First-principles data

VBO₄ in C222₁
functional: DFT (r2SCAN)
density: 2.53 g/cm³
cohesive energy: 6.19 eV/atom

cubic CdTe, +1.5% biaxial strain in the (001) plane, other dimensions held
functional: WC
electron effective mass: 0.05 electron masses
experiment: unstrained CdTe (F-43m): electron mass 0.096 m_e (298 K, density-of-states)

L12 NbRh₃
functional: DFT-PBE
bulk modulus: 250 GPa

Li₃MnFe₂F₁₂ in I4₁md
functional: r2SCAN+U
density: 3.54 g/cm³
energy above competing phases: 11 meV/atom

SnSi₃ in Fmm2, on the lattice of GeSi3
functional: DFT-PBE
shear modulus (Hill average): 31.29 GPa
Young's modulus (Hill average): 85.24 GPa

CaBe₂N₂ in I4/mcm
functional: HSEsol
calculated band gap: 3.66 eV

TaReS₄ in Pm, ultrathin sheet, 2 layers
functional: PET-OMat-S+D3(BJ) (machine-learned potential)
cleavage energy: 0.55 J/m²

rhombohedral CsGeBr₃, start: r²SCAN
functional: G0W0 from r2SCAN
least direct gap by G0W0 from r2SCAN: 2.76 eV
excess of the least direct gap over the band gap by G0W0 from r2SCAN: 0.00 eV

U4Ir7Be6 in Im-3m
functional: DFT (r2SCAN)
largest atomic moment: 1.43 μB
magnetisation: 0.00 T
size of the spin polarisation at Fermi level: 0.0 %
lead of parallel spins over the best other order: -6 meV per magnetic atom

LiFeO₂ in Pna2₁
functional: r2SCAN+U
formation energy: -1.94 eV per atom
experiment: LiFeO2 (cubic, Fm-3m): formation enthalpy -769 kJ/mol (298 K)

TiSnS₄ in C2/m, ultrathin sheet, 1 layer
functional: PBE+D3(BJ)
cleavage energy: 0.39 J/m²

WNiB₂(210) in Pnma, no spin
functional: DFT (r2SCAN)
work function: 4.85 eV

ThBeSi in P6₃/mmc
functional: r2SCAN+rVV10
density: 7.85 g/cm³
energy above competing phases: 5 meV/atom
cohesive energy: 5.70 eV/atom
states at Fermi level: 0.17 per eV per atom

LaHSe in P6₃/mmc
functional: DFT (r2SCAN)
volume: 19.8 Å³ per atom

hexagonal close-packed Ru
functional: DFT-PBE
density of states within about 0.2 eV of the Fermi level: 0.709 states/eV per atom
mean Fermi velocity: 7.489 10⁵ m/s

VAsBr, ultrathin sheet
functional: DFT-PBE
magnetic moment: 0.33 μB per atom

NaNiH₂ in P4/mmm
functional: DFT (r2SCAN)
density: 3.65 g/cm³
energy above competing phases: 131 meV/atom
cohesive energy: 2.69 eV/atom
states at Fermi level: 0.19 per eV per atom

PbNi₂F₆ in R32
functional: DFT (r2SCAN)
density: 5.99 g/cm³
energy above competing phases: 50 meV/atom
cohesive energy: 4.25 eV/atom

NaGdS₂ in R3̄m
functional: hybrid DFT (HSE06)
largest atomic moment: 6.98 μB
magnetisation: 0.00 T
experiment: saturation moment per atom 1.8 μB (powder, 0.5 K, SQUID magnetometry)

NbOI2 in C2
functional: r2SCAN+rVV10
density: 5.55 g/cm³
energy above competing phases: -34 meV/atom
cohesive energy: 4.60 eV/atom

Gd₆OsBi₂ in P6̄2m
functional: r2SCAN+rVV10
remark: the magnetic order is undecided
largest atomic moment: 7.49 μB
magnetisation: 2.16 T
size of the spin polarisation at Fermi level: 30 %
lead of parallel spins over the best other order: 63 meV per magnetic atom

YGa₂ in P6/mmm, -1.5% biaxial strain in the (11-20) plane
functional: DFT (LDA)
calculated band gap: 0.00 eV
experiment: unstrained YGa2 (C32, P6/mmm): band gap 0 eV (a metal, no gap)

CsBiTe in P4/nmm
functional: r2SCAN+rVV10
magnetic moment: 0.00 μB per atom

BaLa2Ti2O7 in I4/mmm, double counting: following, kelvin: 600
functional: PBEsol+DMFT at 600 K, paramagnetic
paramagnet's gap by DMFT: 0.0 eV
mass enhancement by DMFT: 1.8
electronic heat capacity coefficient γ by DMFT, per formula unit: 24.3 mJ/(mol K²)
paramagnet's largest lasting local moment along one axis by DMFT: 0.4 μB
largest instantaneous local moment along one axis by DMFT: 1.32 μB

La₂Pr₂O₄Se₃ in Amm2
functional: hybrid DFT (HSE06)
formation energy: -2.94 eV per atom

Li₃VS₄ in I4̄2m
functional: DFT (r2SCAN)
volume: 20.6 Å³ per atom

Na₂Au in I4/mcm
functional: DFT (r2SCAN)
density of states within about 0.2 eV of the Fermi level: 0.279 states/eV per atom
Drude plasma energy (mean over directions): 5.922 eV
Drude plasma energy (in the basal plane): 4.358 eV
Drude plasma energy (along c): 8.200 eV
resistivity times mean free path, ρλ (mean over directions): 15.63 10⁻¹⁶ Ω m²
resistivity times mean free path, ρλ (in the basal plane): 24.73 10⁻¹⁶ Ω m²

NiRh₂Sb₃Te₃ in Pmn2₁
functional: DFT (r2SCAN)
formation energy: -0.43 eV per atom

Ni₂MnO₄ in Imma
functional: r2SCAN+U
calculated least direct gap: 1.56 eV

CaHgO₂ in R3̄m
functional: r2SCAN+rVV10
density: 6.68 g/cm³
energy above competing phases: -90 meV/atom
cohesive energy: 4.12 eV/atom

cubic BaF₂ in Fm3̄m, +1.5% uniaxial strain along [110]
functional: DFT (LDA)
energy relative to the unstrained cell: 0.823 meV/atom
uniaxial stress, positive in tension: 1.118 GPa

PrLuO₃ in Cmcm
functional: DFT (r2SCAN)
remark: 4f moments left out
magnetic moment: 0.00 μB per atom